Computed values

formula; symmetry; case; method; remark; result; expt.
TiGeO4; Cmmm, orthorhombic; element: Ti; r²SCAN, harmonic, at constant volume; -; harmonic heat capacity CV at 298 K (r2SCAN) 106.2 J/(mol K); -
Ta5Mo2; C2/m, monoclinic; -; r2SCAN meta-GGA; -; "energy above the convex hull 0.0 meV per atom; cohesive energy per atom 7.43 eV atom⁻¹; DOS(EF) 0.80 per eV per atom; bare Sommerfeld coefficient 13.30 mJ/(mol K²); theoretical density 15.07 g/cm3; E_form (SOC) -0.147 eV atom⁻¹"; -
Ca2MoInN; P4/mmm, tetragonal; -; PBEsol+DMFT; -; Sommerfeld coefficient 51.95 mJ/(mol K²); -
Ca2STe; R-3m, rhombohedral; -; DFT (PBEsol); -; S(298.15 K) 137.36 J/(mol K); -
Th2BeSiC; P2_1/m, monoclinic; -; r2SCAN meta-GGA; -; "energy above the convex hull 0.0 meV per atom; cohesive energy per atom 6.19 eV atom⁻¹; DOS(EF) 0.33 per eV per atom; bare Sommerfeld coefficient 3.85 mJ/(mol K²); theoretical density 8.65 g/cm3; E_form (SOC) -0.603 eV atom⁻¹"; -
IrNiCuAl; F-43m; -; PBEsol+DMFT; -; Sommerfeld coefficient 5.664 mJ/(mol K²); -
Gd2Ni2Cu; Immm, orthorhombic; -; r2SCAN meta-GGA; -; "energy above the convex hull 0.0 meV per atom; cohesive energy per atom 4.54 eV atom⁻¹; DOS(EF) 0.72 per eV per atom; bare Sommerfeld coefficient 8.50 mJ/(mol K²); theoretical density 9.15 g/cm3"; -
Sc2TiSnN; P4/mmm, tetragonal; -; r2SCAN meta-GGA; -; "energy above the convex hull 63 meV per atom; cohesive energy per atom 5.35 eV atom⁻¹; DOS(EF) 0.44 per eV per atom; bare Sommerfeld coefficient 5.25 mJ/(mol K²); theoretical density 5.36 g/cm3; E_form (SOC) -1.189 eV atom⁻¹"; -
Sc3PtGa5; P-62m; -; r2SCAN meta-GGA; -; "energy above the convex hull 0.0 meV per atom; cohesive energy per atom 4.42 eV atom⁻¹; DOS(EF) 0.24 per eV per atom; bare Sommerfeld coefficient 5.04 mJ/(mol K²); theoretical density 7.19 g/cm3; E_form (SOC) -0.865 eV atom⁻¹"; -
LaPdCuP2; I-4m2; -; r2SCAN meta-GGA; -; "energy above the convex hull 42 meV per atom; cohesive energy per atom 4.67 eV atom⁻¹; DOS(EF) 0.33 per eV per atom; bare Sommerfeld coefficient 3.85 mJ/(mol K²); theoretical density 7.20 g/cm3"; -
ScNi4Sb; F-43m, cubic; -; PBEsol+DMFT; -; Sommerfeld coefficient 21.624 mJ/(mol K²); -
La2PdS3; C2/c, monoclinic; -; r²SCAN+rVV10; -; "constant-volume heat capacity at 50 K 51.0 J/(mol K); constant-volume heat capacity at 100 K 94.8 J/(mol K); constant-volume heat capacity at 200 K 129.6 J/(mol K); constant-volume heat capacity at 298 K 139.8 J/(mol K); constant-volume heat capacity at 600 K 147.0 J/(mol K); constant-volume heat capacity at 1000 K 148.8 J/(mol K)"; -
Ru2Ir4CoCu; C222; -; PBEsol+DMFT; -; Sommerfeld coefficient 28.672 mJ/(mol K²); -
BaSr2RuSb2O6; P3m1, trigonal; +3% (0001) biaxial strain; PBEsol+DMFT; -; Sommerfeld coefficient 8.65 mJ/(mol K²); -
AcCoGeH; P4/nmm; -; r2SCAN meta-GGA; -; "energy above the convex hull 34 meV per atom; cohesive energy per atom 4.21 eV atom⁻¹; DOS(EF) 0.40 per eV per atom; bare Sommerfeld coefficient 3.80 mJ/(mol K²); theoretical density 8.26 g/cm3; E_form (SOC) -0.590 eV atom⁻¹"; -
BaSr15; P4/mmm; -; r2SCAN meta-GGA; -; "cohesive energy per atom 1.81 eV atom⁻¹; DOS(EF) 0.72 per eV per atom; bare Sommerfeld coefficient 27.0 mJ/(mol K²); theoretical density 2.60 g/cm3"; -
Ni4Au; R-3m, rhombohedral; -; PBEsol+DMFT; -; Sommerfeld coefficient 133.65 mJ/(mol K²); -
amorphous zirconium aluminum oxynitride (Al/(Zr+Al) = 0.23, N/(N+O) = 0.28); -; -; r²SCAN+rVV10; a learned potential made the glass; "lattice vibrational entropy at 300 K 2.12 k_B per atom; energy of zero-point motion 73.2 meV per atom"; -
Cu4SnP10; R3m; -; r2SCAN meta-GGA; -; "constant-volume heat capacity at 50 K 74 J/(mol K); constant-volume heat capacity at 100 K 159 J/(mol K); constant-volume heat capacity at 200 K 270 J/(mol K); constant-volume heat capacity at 298 K 318 J/(mol K); constant-volume heat capacity at 600 K 358 J/(mol K); constant-volume heat capacity at 1000 K 369 J/(mol K)"; -
RhPS4; P-1, triclinic; -; r²SCAN+rVV10; -; "constant-volume heat capacity at 50 K 24.6 J/(mol K); constant-volume heat capacity at 100 K 62.4 J/(mol K); constant-volume heat capacity at 200 K 107.4 J/(mol K); constant-volume heat capacity at 298 K 126.0 J/(mol K); constant-volume heat capacity at 600 K 142.8 J/(mol K); constant-volume heat capacity at 1000 K 147.0 J/(mol K)"; -
anti-CdI2-type Ti2O; -; uniaxial strain ε = +2% along [1-100]; PBEsol+DMFT; -; Sommerfeld coefficient 3.051 mJ/(mol K²); -
hexagonal La2O3; -; -; r2SCAN meta-GGA; -; "constant-volume heat capacity at 50 K 24.5 J/(mol K); constant-volume heat capacity at 100 K 56.5 J/(mol K); constant-volume heat capacity at 200 K 93.0 J/(mol K); constant-volume heat capacity at 298 K 107.5 J/(mol K); constant-volume heat capacity at 600 K 120.0 J/(mol K); constant-volume heat capacity at 1000 K 123.0 J/(mol K)"; heat capacity 108.8 J/(mol K) (298.15 K, evaluated compilation)
NdTl3; Pm-3m, cubic; -; r2SCAN meta-GGA; 4f levels left out; "energy above the convex hull 0.0 meV per atom; DOS(EF) 0.47 per eV per atom; bare Sommerfeld coefficient 4.44 mJ/(mol K²); theoretical density 11.4 g/cm3; E_form (SOC) -0.420 eV atom⁻¹"; formation enthalpy -39.82 kcal/mol, or -0.4317 eV/atom (AuCu3 type, 298 K, DTA)
Ni2Se3; R-3m, rhombohedral; external pressure of 4.5 GPa; PBEsol+DMFT; -; Sommerfeld coefficient 5.430 mJ/(mol K²); -